DFT results

crystal  symmetry  system  theory  calculated bandgap energy [eV]  experiment
CuNi$_4$Sc  F$\bar{4}$3m  -  DFT-PBEsol  0.00  -
ordered CdSnAs$_{1.5}$P$_{0.5}$  C2  -  G0W0 with spin-orbit coupling  0.34  -
ordered SnTe$_{0.2}$Se$_{0.8}$  I4  -  DFT-HSE06  0.53  SnTe0.2Se0.8 (alloy, Pnma): optical gap = 0.6 eV (298 K, Te content approximately 20%, near solubility limit)
KNb2Cl11  P-1  -  r2SCAN+rVV10  2.34  -
alpha-silver gallium oxide  -  +3% uniaxial strain along [1-100], other dimensions held  DFT-HSE06  1.97  unstrained AgGaO2 (R-3m): optical gap = 2.38 eV (optical onset)
CaGeO  P4/nmm  -  DFT-HSE06  0.00  -
Ba$_2$GaPt  R3m  -  DFT-HSE06  0.00  -
Se$_2$TeZr  P2$_1$/m  -  DFT-HSE06  0.32  -